First-principles data

According to DFT-HSE06, a 2D sheet of Sn₄Se₃Te has a calculated smallest direct gap of 1.464 eV and a hole mass (harmonic mean over directions) of 0.178 m_e.
According to HSE12s, a sheet of SnPt3S8 (P2/m) (1 layer) has a calculated smallest direct gap of 2.510 eV.
According to DFT-r2SCAN, ilmenite-type sodium niobate (R3̄) (under biaxial strain of -2% in the (0001) plane) has a calculated smallest direct gap of 4.666 eV. Experimentally, unstrained NaNbO3 (Pbcm) has a smallest direct gap of 4.45 eV (295 K, spectroscopic ellipsometry).
According to LC-ωPBE, ZnHg4S4Te (I-4) has a calculated smallest direct gap of 5.354 eV.
At the DFT-HSE06 level, GaSiO3 (P-31m) shows a calculated smallest direct gap of 5.446 eV.
At the SOGGA level, CaGa2S3Se (P1) shows a calculated smallest direct gap of 2.704 eV.
According to HSE06+D3(BJ), rhombohedral AcMgGeBr (R3̄m) (external pressure of 1 GPa) has a calculated smallest direct gap of 1.495 eV.
At the DFT-r2SCAN level, a sheet of WS2 (+0.5% biaxial strain in its plane) shows a calculated smallest direct gap of 1.854 eV.
According to DD-r²SCANH, tetragonal ZrCdAg₂O₄ (I4̄) has a calculated smallest direct gap of 2.486 eV.
According to DFT-HSE06, tetragonal SnAg₂MgS₄ (P4̄2m) (-3% (001) biaxial strain, out-of-plane dimension fixed) has a calculated smallest direct gap of 1.738 eV, an energy relative to the unstrained cell of 16.70 meV/atom and a mean in-plane stress, positive in tension of -3.957 GPa.
According to DFT-HSE06, triclinic ZnCdGe₂SbP₃ (P1) (external pressure of 8 GPa) has a calculated smallest direct gap of 1.406 eV.
According to mBEEF, monoclinic lutetium titanate (C2/m) (+3% [001] uniaxial strain) has a calculated smallest direct gap of 4.236 eV.